| Formula | Space group | System | Functional | Remark | Result | experiment |
|---|---|---|---|---|---|---|
| orthorhombic rubidium iron fluoride (RbFe₂F₇) | Pmc2₁ | - | r2SCAN+U | - | volume 14.5 Å³/atom | - |
| hexagonal lithium barium copper arsenide (Li₂Ba₃CuAs₃) | P6̄m2 | - | PBE | - | hole mass in the heaviest direction 4.84 mₑ; density-of-states mass of the holes 0.88 mₑ; holes' distance to the next band at their edge 0.00 eV; holes' least distance to the next band, among the states near their edge 0.00 eV; contrast between the electrons' and the holes' directions 8.6; mean mass of the heavier carrier 0.41 mₑ | - |
| 3R-CaSi₂ | R3̄m | external pressure of 2 GPa | PBE | - | volume 21.9 Å³/atom | CaSi2 (P-3m1) at ambient pressure: volume = 22.25 Å³/atom (diffraction) |
| CaRhGeH | P-6m2 | - | r2SCAN | - | volume 15.2 Å³/atom | - |
| PbHgP2Se6 | P-1 | - | HSE06 | - | computed band gap 2.23 eV | - |
| cubic potassium manganese palladium fluoride (K₂MnPdF₆) | Fm3̄m | - | HSE06 | - | computed least direct gap 3.05 eV; density 3.83 g/cm³; energy above competing phases 48 meV/atom | - |
| cubic calcium cadmium oxide (Ca₃CdO₄) | Pm3̄m | - | PBEsol | - | shear modulus (Hill average) 73.51 GPa; Young's modulus (Hill average) 183.5 GPa; highest zone-centre vibration of the computed cell 378.9 cm⁻¹; energy of mixing from CdO and CaO in the Fm-3m structure -13.23 meV/atom; Poisson's ratio (Hill average) 0.248; longitudinal speed of sound in a polycrystal 6.918 km/s | - |
| orthorhombic scandium nickel silicide (Sc₃NiSi₃) | Imm2 | - | PBE | - | volume 17.5 Å³/atom | - |
| tetragonal tungsten molybdenum silicide (WMoSi₄) | I4₁/amd | - | MACE-MPA-0 (machine-learned potential) | - | lowest optical phonon at the zone centre (negative if imaginary) 126.7 cm⁻¹ | - |
| fcc Ca | Fm-3m | -3% biaxial strain in the (001) plane | r2SCAN | - | resistivity times mean free path, ρλ (in the basal plane) 12.75 10⁻¹⁶ Ω m²; resistivity times mean free path, ρλ (along c) 13.21 10⁻¹⁶ Ω m²; energy relative to the unstrained cell 5.135 meV/atom; mean in-plane stress, positive in tension -0.704 GPa | - |
| SiC | P3m1 | -1% uniaxial strain along [1-100] | PBEsol | without LO-TO splitting | highest zone-center phonon 920 cm-1 | unstrained SiC (3-layer polytype, F-43m): highest zone-centre phonon = 795 cm⁻¹ (Raman) |
| tetragonal lithium tungsten sulfide (Li₂WS₄) | I4̄2m | - | r2SCAN | - | volume 24.7 Å³/atom | - |